First-principles data

Formula; Space group; Theory; Volume [Å³/atom]; experimental value
Na4P2S7; C2; r2SCAN+rVV10; 24.8; -
chalcopyrite MgGeAs2; -; hybrid DFT (HSE06); 24.7; -
Tl4PbO3; R3m; DFT (r2SCAN); 23.0; -
LaNiIrH2; P-6m2; DFT (r2SCAN); 12.6; -
MgZnO2; P4/mmm; PET-MAD-S 1.6 (machine-learned potential); 9.5; -
TaLuS2; P-6m2; DFT (r2SCAN); 20.9; -
RbO3Br; R3m; DFT (PBEsol); 17.8; -
HfSiSe; P4/nmm; PET-OMAD-S (machine-learned potential); 17.6; volume = 18.27 Å³/atom (diffraction)
Rb2PtCl4; P4/mmm; r2SCAN+rVV10; 31.1; -
ThMgTl; P-62m; DFT (r2SCAN); 27.4; -
YGa2; P6/mmm; PET-OMat-S (machine-learned potential); 21.1; volume = 21.05 Å³/atom (diffraction)
Na3AlF6; Fm-3m; r2SCAN+rVV10; 12.0; Na3AlF6 (P21/c): volume = 11.72 Å³/atom (diffraction)